DFT results

- Ho3Mn3Ga2Si (space group P-62m): DFT (r2SCAN) vibrational contribution to the entropy at 50 K 35.1 J/(mol K), vibrational contribution to the entropy at 100 K 115.2 J/(mol K), vibrational contribution to the entropy at 200 K 241.2 J/(mol K), vibrational contribution to the entropy at 298 K 324.9 J/(mol K), vibrational contribution to the entropy at 600 K 477.9 J/(mol K), vibrational contribution to the entropy at 1000 K 591.3 J/(mol K)
- tin sesquioxide (Sn2O3) (space group No. 148): r2SCAN+rVV10 vibrational contribution to the entropy at 50 K 11.0 J/(mol K), vibrational contribution to the entropy at 100 K 32.5 J/(mol K), vibrational contribution to the entropy at 200 K 75.0 J/(mol K), vibrational contribution to the entropy at 298 K 111.0 J/(mol K), vibrational contribution to the entropy at 600 K 187.0 J/(mol K), vibrational contribution to the entropy at 1000 K 248.0 J/(mol K)
- V₂(PO₄)₃ (space group No. 2): r2SCAN+U vibrational contribution to the entropy at 50 K 15 J/(mol K), vibrational contribution to the entropy at 100 K 58 J/(mol K), vibrational contribution to the entropy at 200 K 160 J/(mol K), vibrational contribution to the entropy at 298 K 255 J/(mol K), vibrational contribution to the entropy at 600 K 479 J/(mol K), vibrational contribution to the entropy at 1000 K 675 J/(mol K)
- ScHf₄N₅ (space group No. 87): DFT (r2SCAN) vibrational contribution to the entropy at 50 K 13 J/(mol K), vibrational contribution to the entropy at 100 K 54 J/(mol K), vibrational contribution to the entropy at 200 K 137 J/(mol K), vibrational contribution to the entropy at 298 K 208 J/(mol K), vibrational contribution to the entropy at 600 K 360 J/(mol K), vibrational contribution to the entropy at 1000 K 483 J/(mol K)
- TiNb(PO4)3 (space group R3c): DFT (r2SCAN) vibrational contribution to the entropy at 50 K 20 J/(mol K), vibrational contribution to the entropy at 100 K 68 J/(mol K), vibrational contribution to the entropy at 200 K 175 J/(mol K), vibrational contribution to the entropy at 298 K 270 J/(mol K), vibrational contribution to the entropy at 600 K 495 J/(mol K), vibrational contribution to the entropy at 1000 K 690 J/(mol K)
- Ba₂LaAlS₅ (space group No. 36): r2SCAN+rVV10 vibrational contribution to the entropy at 50 K 36.0 J/(mol K), vibrational contribution to the entropy at 100 K 104.4 J/(mol K), vibrational contribution to the entropy at 200 K 218.7 J/(mol K), vibrational contribution to the entropy at 298 K 297.9 J/(mol K), vibrational contribution to the entropy at 600 K 448.2 J/(mol K), vibrational contribution to the entropy at 1000 K 560.7 J/(mol K)
- Ni₂GaO₄ (space group No. 227): r2SCAN+U vibrational contribution to the entropy at 50 K 4.2 J/(mol K), vibrational contribution to the entropy at 100 K 23.8 J/(mol K), vibrational contribution to the entropy at 200 K 78.4 J/(mol K), vibrational contribution to the entropy at 298 K 127.4 J/(mol K), vibrational contribution to the entropy at 600 K 233.8 J/(mol K), vibrational contribution to the entropy at 1000 K 319.2 J/(mol K)
- ScSeS (space group C2/m): DFT (r2SCAN) vibrational contribution to the entropy at 50 K 9.0 J/(mol K), vibrational contribution to the entropy at 100 K 29.7 J/(mol K), vibrational contribution to the entropy at 200 K 66.9 J/(mol K), vibrational contribution to the entropy at 298 K 93.3 J/(mol K), vibrational contribution to the entropy at 600 K 143.4 J/(mol K), vibrational contribution to the entropy at 1000 K 181.2 J/(mol K)
- BaSb₂B₄O₁₂ (space group No. 15): DFT (r2SCAN) vibrational contribution to the entropy at 50 K 25 J/(mol K), vibrational contribution to the entropy at 100 K 78 J/(mol K), vibrational contribution to the entropy at 200 K 194 J/(mol K), vibrational contribution to the entropy at 298 K 296 J/(mol K), vibrational contribution to the entropy at 600 K 538 J/(mol K), vibrational contribution to the entropy at 1000 K 752 J/(mol K)
- BaAg₂GeSeS₃ (space group No. 1): r2SCAN+rVV10 vibrational contribution to the entropy at 50 K 58.4 J/(mol K), vibrational contribution to the entropy at 100 K 132.8 J/(mol K), vibrational contribution to the entropy at 200 K 240.0 J/(mol K), vibrational contribution to the entropy at 298 K 312.0 J/(mol K), vibrational contribution to the entropy at 600 K 446.4 J/(mol K), vibrational contribution to the entropy at 1000 K 547.2 J/(mol K)
- ZrP₂S₆ (space group No. 84): DFT (r2SCAN) vibrational contribution to the entropy at 50 K 25.2 J/(mol K), vibrational contribution to the entropy at 100 K 75.6 J/(mol K), vibrational contribution to the entropy at 200 K 167.4 J/(mol K), vibrational contribution to the entropy at 298 K 237.6 J/(mol K), vibrational contribution to the entropy at 600 K 378.9 J/(mol K), vibrational contribution to the entropy at 1000 K 490.5 J/(mol K)
- K3PuO4(OH)2·2H2O (space group P21/c): DFT (r2SCAN) vibrational contribution to the entropy at 50 K 36 J/(mol K), vibrational contribution to the entropy at 100 K 112 J/(mol K), vibrational contribution to the entropy at 200 K 245 J/(mol K), vibrational contribution to the entropy at 298 K 349 J/(mol K), vibrational contribution to the entropy at 600 K 572 J/(mol K), vibrational contribution to the entropy at 1000 K 761 J/(mol K)
- pyrochlore gadolinium stannate (Gd2Sn2O7): DFT (r2SCAN) vibrational contribution to the entropy at 50 K 16 J/(mol K), vibrational contribution to the entropy at 100 K 60 J/(mol K), vibrational contribution to the entropy at 200 K 153 J/(mol K), vibrational contribution to the entropy at 298 K 230 J/(mol K), vibrational contribution to the entropy at 600 K 397 J/(mol K), vibrational contribution to the entropy at 1000 K 531 J/(mol K); vs observed: standard entropy 260.1 J/(mol K) (powder, 298.15 K, relaxation and adiabatic calorimetry)
- BaTiOF₄ (space group No. 57): DFT (r2SCAN) vibrational contribution to the entropy at 50 K 18.2 J/(mol K), vibrational contribution to the entropy at 100 K 55.3 J/(mol K), vibrational contribution to the entropy at 200 K 123.9 J/(mol K), vibrational contribution to the entropy at 298 K 177.8 J/(mol K), vibrational contribution to the entropy at 600 K 287.7 J/(mol K), vibrational contribution to the entropy at 1000 K 373.8 J/(mol K)
- SrSnSe₃ (space group No. 62): r2SCAN+rVV10 vibrational contribution to the entropy at 50 K 27.0 J/(mol K), vibrational contribution to the entropy at 100 K 78.5 J/(mol K), vibrational contribution to the entropy at 200 K 153.0 J/(mol K), vibrational contribution to the entropy at 298 K 200.0 J/(mol K), vibrational contribution to the entropy at 600 K 285.5 J/(mol K), vibrational contribution to the entropy at 1000 K 349.0 J/(mol K)
- beryllium phosphide (Be3P2) (space group No. 137): DFT (r2SCAN) vibrational contribution to the entropy at 50 K 2.0 J/(mol K), vibrational contribution to the entropy at 100 K 13.0 J/(mol K), vibrational contribution to the entropy at 200 K 47.5 J/(mol K), vibrational contribution to the entropy at 298 K 80.5 J/(mol K), vibrational contribution to the entropy at 600 K 155.0 J/(mol K), vibrational contribution to the entropy at 1000 K 215.5 J/(mol K)
- CmHBr₂ (space group No. 194): r2SCAN+rVV10 vibrational contribution to the entropy at 50 K 0.59 k_B per atom, vibrational contribution to the entropy at 100 K 1.61 k_B per atom, vibrational contribution to the entropy at 200 K 2.99 k_B per atom, vibrational contribution to the entropy at 298 K 3.90 k_B per atom, vibrational contribution to the entropy at 600 K 5.65 k_B per atom, vibrational contribution to the entropy at 1000 K 7.08 k_B per atom
- Ru2O5 (space group C2/m): DFT (r2SCAN) vibrational contribution to the entropy at 50 K 6.3 J/(mol K), vibrational contribution to the entropy at 100 K 23.8 J/(mol K), vibrational contribution to the entropy at 200 K 71.4 J/(mol K), vibrational contribution to the entropy at 298 K 116.2 J/(mol K), vibrational contribution to the entropy at 600 K 217.7 J/(mol K), vibrational contribution to the entropy at 1000 K 301.7 J/(mol K)
- Mg₂NiO₃ (space group No. 71): r2SCAN+U vibrational contribution to the entropy at 50 K 1.2 J/(mol K), vibrational contribution to the entropy at 100 K 11.4 J/(mol K), vibrational contribution to the entropy at 200 K 50.4 J/(mol K), vibrational contribution to the entropy at 298 K 90.0 J/(mol K), vibrational contribution to the entropy at 600 K 180.0 J/(mol K), vibrational contribution to the entropy at 1000 K 252.6 J/(mol K)
- CdAlSbS (space group No. 160): r2SCAN+rVV10 vibrational contribution to the entropy at 50 K 21.6 J/(mol K), vibrational contribution to the entropy at 100 K 52.8 J/(mol K), vibrational contribution to the entropy at 200 K 102.4 J/(mol K), vibrational contribution to the entropy at 298 K 137.2 J/(mol K), vibrational contribution to the entropy at 600 K 203.6 J/(mol K), vibrational contribution to the entropy at 1000 K 254.0 J/(mol K)
- Ag₂GaSbS₄ (space group No. 31): DFT (r2SCAN) vibrational contribution to the entropy at 50 K 55.2 J/(mol K), vibrational contribution to the entropy at 100 K 124.0 J/(mol K), vibrational contribution to the entropy at 200 K 228.0 J/(mol K), vibrational contribution to the entropy at 298 K 299.2 J/(mol K), vibrational contribution to the entropy at 600 K 433.6 J/(mol K), vibrational contribution to the entropy at 1000 K 533.6 J/(mol K)
- Mg2CdTeSe2 (space group Cmc21): r2SCAN+rVV10 vibrational contribution to the entropy at 50 K 37.8 J/(mol K), vibrational contribution to the entropy at 100 K 90.6 J/(mol K), vibrational contribution to the entropy at 200 K 171.0 J/(mol K), vibrational contribution to the entropy at 298 K 225.6 J/(mol K), vibrational contribution to the entropy at 600 K 326.4 J/(mol K), vibrational contribution to the entropy at 1000 K 402.0 J/(mol K)
- Ca3BiN (space group P63/mmc): r2SCAN+rVV10 vibrational contribution to the entropy at 50 K 21.5 J/(mol K), vibrational contribution to the entropy at 100 K 57.0 J/(mol K), vibrational contribution to the entropy at 200 K 116.0 J/(mol K), vibrational contribution to the entropy at 298 K 158.5 J/(mol K), vibrational contribution to the entropy at 600 K 240.5 J/(mol K), vibrational contribution to the entropy at 1000 K 303.0 J/(mol K)
- MnVF₄ (space group No. 14): r2SCAN+U vibrational contribution to the entropy at 50 K 9.6 J/(mol K), vibrational contribution to the entropy at 100 K 37.8 J/(mol K), vibrational contribution to the entropy at 200 K 97.2 J/(mol K), vibrational contribution to the entropy at 298 K 145.2 J/(mol K), vibrational contribution to the entropy at 600 K 241.2 J/(mol K), vibrational contribution to the entropy at 1000 K 316.2 J/(mol K)